Q: What does r2SCAN+rVV10 give for monoclinic HfSeS (space group P21/m) (temperature: 300 K)?
A: The κph is 9.2 W/mK, the kL (no isotope scattering) is 9.3 W/mK, the lattice thermal conductivity at a crystallite size of 100 nm is 4.9 W/mK, the phonon thermal diffusivity Dph is 5.7 mm²/s, the heat capacity at constant volume (Cv) is 1.61 MJ/(m³ K) and the anharmonic linewidth/frequency (heat-capacity-weighted, %) is 3.3.

Q: What does r2SCAN with HSE06 band edges give for Ga on N's site in wurtzite GaN (space group P63mc) (remark: further charges may be stable)?
A: The no. of unpaired e⁻ (charge +4) is 0.00, the no. of unpaired e⁻ (charge +3) is 1, the no. of unpaired e⁻ (charge +1) is 1 and the no. of unpaired e⁻ (charge -1) is 1.

Q: What does PET-OMAD-S (machine-learned potential) give for cubic PdCd (space group Pm-3m)?
A: The volume is 16.6 Å^3/atom.
In experiments on PdCd (P4/mmm), the volume is 16.64 Å³/atom (diffraction).

Q: What does HSE12 give for the (100) surface of Ra2MgF6 (space group I4/mmm) (6.1 Å film)?
A: The calculated Eg is 7.79 eV.